DFT results

Calculations on a (310)-oriented surface of AlAsO4 (aluminium arsenate) [I41md, No. 109] with r2SCAN yield a surface energy per unit area of 1.33 J m⁻².
With r2SCAN+rVV10, we obtain for ScYNa2Te4 [P2/m, No. 10] a formation energy from the elements of -1.49 eV per atom.
With r2SCAN, we obtain for costibite (cobalt antimony sulfide) a theoretical band gap with SOC of 0.00 eV. As measured, CoSbS (Pbca) has an optical gap of 0.62 eV (roughly, below 200 K, by extrapolating the optical absorption edge, on a single crystal).
With r2SCAN+rVV10, we obtain for Cs2Ce2PaSe6 [C2/m] a saturation magnetization of 0.028 T.
Calculations on In2Zn2RbF7 [R32, No. 155] with HSE06 yield a theoretical energy gap of 2.15 eV.
With r2SCAN+U, we obtain for TiCr4La4BaO15 [Cmmm, No. 65] a splitting between the top valence band and the next same-spin band of 0.00 eV.
With r2SCAN+rVV10, we obtain for C9H12N4O [P21, No. 4] an atomic volume of 8.8 Å³/atom.
Calculations on V3Ba2HP6O22 [P-1, No. 2] with r2SCAN+U yield an E above hull of 0.0 meV/atom and a D_calc of 3.68 g cm⁻³.
With r2SCAN+rVV10 shifted to the HSE06 gap, we obtain for MgI2 (magnesium iodide) [R-3m, No. 166] a n∞ of 2.05, a high-frequency dielectric constant of 4.19, a refractive index at a wavelength of 589 nm of 2.11, a Δn (long-wavelength limit) of 0.036, a birefringence at 589 nm of 0.042 and an Abbe coefficient of 25.
With r2SCANh, we obtain for W12PtMg11O48 [C2, No. 5] an atomic volume of 10.9 Å³/atom.
Calculations on Sr3CdO4 [Cmmm] with r2SCAN yield an average net Bader charge per Sr atom of 1.54 e, an average net Bader charge per Cd atom of 1.15 e and an average net Bader charge per O atom of -1.44 e.
With MS-B86bl, we obtain for Pd_V in VTaO5 [Pnma, No. 62] (1 out of 4) (remark: doubtful: it includes the strain energy of another functional's geometry) a substitution energy E_sub of 10.67 eV.
With r2SCAN+rVV10, we obtain for (H3O)2GeF6·2H2O [P21/c, No. 14] a Ge-site Vzz of -4.00 ×10²¹ V/m², a germanium electric field gradient (EFG) asymmetry parameter of 0.48, a Ge quadrupolar coupling magnitude of 19.0 MHz and a frequency of the uppermost Ge NQR line of 3.10 MHz.
Calculations on BiSnSr4O [Cmcm, No. 63] with r2SCAN+rVV10 yield a density of electronic states at εF of 0.52 per eV per atom.
Calculations on electrons in Al7GaN8 [Cm, No. 8] with HSE06+SOC yield a thermoelectric power at 300 K and a carrier density of 1e+18 cm⁻³ of -338 μV/K, a thermoelectric power at 300 K and a carrier density of 1e+19 cm⁻³ of -156 μV/K and a thermoelectric power at 300 K and a carrier density of 1e+20 cm⁻³ of -43 μV/K.
Calculations on C18H14N4O2 [P-1] with HSE06 yield a theoretical energy gap of 3.82 eV.